First-principles data

| Compound | Space group | Case | Method | Remark | Result | measured |
|---|---|---|---|---|---|---|
| baddeleyite (zirconia) | - | (Si_Zr + Va_Zr) complex | DFT-HSE06 | the host may rearrange around Si_Zr–v_Zr(0); the host may rearrange around v_Zr(0); v_Zr can rearrange into a lower defect | binding energy (Fermi level at the host's own trapped hole's level, positive = bound) 0.28 eV; binding energy (neutral pair from neutral constituents, positive = bound) 0.86 eV | - |
| Sr2Pd3Si | R-3m | - | DFT-r2SCAN | - | mean atoms-in-molecules (AIM) basin volume for Sr 17.4 Å3; mean atoms-in-molecules (AIM) basin volume for Pd 21.7 Å3; mean atoms-in-molecules (AIM) basin volume for Si 19.3 Å3 | - |
| In2Te3 (indium(III) telluride) | I4_1md, no. 109 | p-type carriers | r2SCAN + spin-orbit coupling | - | maximum power factor per unit relaxation time (PF/τ) for Seebeck magnitudes ≥ 100 μV/K at 300 K 2.7 ×10¹⁰ W/(m K² s); maximum power factor per unit relaxation time (PF/τ) for Seebeck magnitudes ≥ 100 μV/K at 600 K 13 ×10¹⁰ W/(m K² s) | - |
| LaNiZnGe2 | I-4m2, no. 119 | - | SevenNet-l3i5 (machine-learned potential) | - | lowest q = 0 optical phonon frequency ν_opt (minus sign if imaginary) -33.34 cm-1 | - |
| CaTi4O9 | P4/n, no. 85 | - | DFT-r2SCAN | - | energy above hull (E_hull) 114 meV/atom; E_coh 6.57 eV/atom; theoretical density 3.66 g cm⁻³ | - |
| Al2SiTe | I-42d, no. 122 | - | Boltzmann equation in r2SCAN+rVV10 | - | off-diagonal fraction κOD/κL at 300 K (BTE, r2SCAN) 0.69 %; r2SCAN Boltzmann-transport lattice thermal conductivity anisotropy (highest/lowest direction) at 300 K 1.11; lowest directional κL at 300 K (r2SCAN, phonon BTE) 14.97 W m⁻¹ K⁻¹; mean relative phonon linewidth at 300 K (BTE, r2SCAN) 0.69 %; κl,avg (300 K, phonon BTE, r2SCAN) 16.09 W m⁻¹ K⁻¹ | - |
| Sr2Bi2O5 | Ima2, no. 46 | - | DFT-r2SCAN | - | me* 0.88 m0 | - |
| Hf3WC4 | P6_3/mmc, no. 194 | - | DFT-r2SCAN | - | theoretical density 13.49 g cm⁻³; energy relative to competing phases 17 meV/atom; E_coh 8.03 eV/atom; density of states at the Fermi energy 0.06 per eV per atom | - |
| BaSr2Mn4Hg2As4 | I4/mmm | - | DFT-r2SCAN | - | cell volume per atom 23.9 A^3/atom | - |
| FeRh6B3 | Cmc2_1, no. 36 | (110) face | DFT-r2SCAN | - | work function 4.68 eV | - |
| LiTaSiO5 | P2_1/c, no. 14 | - | DFT-HSE06 | - | theoretical band gap 5.53 eV | - |
| beta-gallium oxide | C2/m, no. 12 | H_i | DFT-HSE06 | - | μ_spin(q = +1) 0 μ_B | - |
| Y3Ni2In4 | P-6, no. 174 | - | DFT-r2SCAN | - | shear modulus μ 45.2 GPa; E 115 GPa; Poisson's ratio 0.27; theoretical density 7.20 g cm⁻³; bulk modulus −V(∂P/∂V) 82.1 GPa; universal elastic anisotropy (AU) 1.3 | - |
| Na4MgTeO6 | C2, no. 5 | - | DFT-r2SCAN | - | density of states effective mass for electrons 0.45 m0; NC (300 K) 7.6e+18 per cm³; energy separation between the two lowest conduction bands 4.11 eV; effective mass (holes) 17 m0; valence-band density-of-states effective mass 22 m0; 300 K effective density of valence-band states NV 2.5e+21 per cm³ | - |
| Sc2CrGa3 | P6_3/mmc, no. 194 | - | DFT-r2SCAN | - | intraband plasma frequency 2.16 eV; Fermi-surface rms average of vF 3.69 ×10⁵ m/s; ρ·λ 40.5 ×10⁻¹⁶ Ω m²; ωp,min 1.95 eV; ħω_p (max) 2.25 eV; ρ0λ along the best axis 36.5 ×10⁻¹⁶ Ω m² | - |
| ZrCoPdZn | F-43m | - | r2SCAN + spin-orbit coupling | - | magnetocrystalline anisotropy K -0.52 MJ/m³; MAE -0.20 meV per magnetic atom | - |
| Y3Zn4In2 | C2/m, no. 12 | - | DFT-r2SCAN | - | density of states at the Fermi level 0.54 per eV per atom | - |
| Ba3Al2Sn2 | Immm, no. 71 | - | DFT-r2SCAN | - | vibrational Helmholtz energy A_vib at 50 K 21 meV/atom; vibrational Helmholtz energy A_vib at 100 K 14 meV/atom; vibrational Helmholtz energy A_vib at 200 K -15 meV/atom; vibrational Helmholtz energy A_vib at 298 K -55 meV/atom; vibrational Helmholtz energy A_vib at 600 K -221 meV/atom; vibrational Helmholtz energy A_vib at 1000 K -500 meV/atom | - |
| Ag4C4N4Te3S | Pm | +3% biaxial strain in the (001) plane | Hartree-Fock | - | strong optical absorption onset E_onset at 10 μm⁻¹ 9.006 eV; reflectance (589 nm) 6.283 %; real part of the complex refractive index at 589 nm 1.669; real part of the complex refractive index at 193 nm 1.828; Im(ñ) at 193 nm 0.000 | - |
| YMgTl | P-62m | - | DFT-r2SCAN | - | net magnetization 0.00 μB per atom | - |
| C10H18CoN2O8 | P2_1/c, no. 14 | - | r2SCAN+rVV10 | - | cell volume per atom 9.0 A^3/atom | - |
| YPdB4 | I4/mmm, no. 139 | - | DFT-r2SCAN | - | small-sphere absorption in water over the 400–700 nm range 19 μm²/μm³; small-sphere absorption in water over the 700–1350 nm range 6.4 μm²/μm³ | - |
| YPd2Pt3 | P6/mmm | - | DFT-r2SCAN | - | Y 4d projected DOS at the Fermi level (states/eV per Y atom) 0.21; Pd 4d projected DOS at the Fermi level (states/eV per Pd atom) 0.63; Pt 5d projected DOS at the Fermi level (states/eV per Pt atom) 0.84 | - |
| MnB (manganese monoboride) | I4_1/amd, no. 141 | - | DFT-r2SCAN | - | shear modulus μ 199 GPa; E 472 GPa | - |
| IrHCl4 | C2/c, no. 15 | - | r2SCAN+rVV10 | - | Vzz at the H nucleus 0.45 ×10²¹ V/m²; EFG asymmetry (H) 0.08; absolute value of the nuclear quadrupole coupling constant of hydrogen 0.031 MHz; maximum hydrogen nuclear quadrupole resonance (NQR) frequency 0.024 MHz | - |
| Ba2SrWO6 | I4/m | - | DFT-r2SCAN | - | theoretical density 6.74 g cm⁻³ | - |
| Rb2SrPuO4 | P2/m, no. 10 | - | r2SCAN+U | - | cell volume per atom 18.6 A^3/atom | - |
| TiRuRhGa | F-43m, no. 216 | (111) face, Rh-terminated, with Ti beneath | DFT-r2SCAN | - | work function 4.50 eV | - |
| BaY4Ga5 | Cmcm, no. 63 | - | r2SCAN+rVV10 | - | formation energy -0.67 eV/atom | - |
| C14H18O12S2Zn | P-1, no. 2 | (010) face, terminated by H (out of H3O), with O, H, H2O (out of H3O) and H beneath, from the bulk band edges | r2SCAN+rVV10 | - | surface ionisation energy 5.16 eV | - |
| Mg2ScCu9 | C2/m, no. 12 | Cu_Mg^0, 36-atom cell, from the pure elements | PET-MAD-S 1.6 (machine-learned potential) | - | E_f 0.84 eV | - |
| NaCrSi2O6 | C2/c | - | DFT-r2SCAN | - | lattice constant a 9.589 Å; lattice parameter b 8.708 Å; c-axis lattice parameter 5.278 Å | a = 9.567, b = 8.695, c = 5.263 Å (10 K, neutron powder diffraction, on the paper's own axes) |